DFT results

crystal & space group & case & theory & V/N [Å^3/atom] & experiment \\
\hline
Ru₂LaGeSi & I4mm, #107 & - & r2SCAN & 18.3 & - \\
trirutile magnesium tantalate & - & - & r2SCAN & 11.4 & volume 11.38 Å³/atom (diffraction) \\
CuAg₂AsS₄ & Pmn2₁, #31 & - & r2SCAN & 20.9 & - \\
titanium monosilicide & Fm-3m, #225 & - & PBE & 16.5 & - \\
H5IO3 & Pna21 & - & r2SCAN+D4 & 14.3 & - \\
AlCuAgZr & P4mm, #99 & - & SevenNet-0 (machine-learned potential) & 16.7 & - \\
MoCaN₂ & R3m, #160 & - & r2SCAN & 11.3 & - \\
CuBiBr2I2 & P2/m & at 1.5 GPa & MACE-MPA-0+D3(BJ) (machine-learned potential) & 29.8 & - \\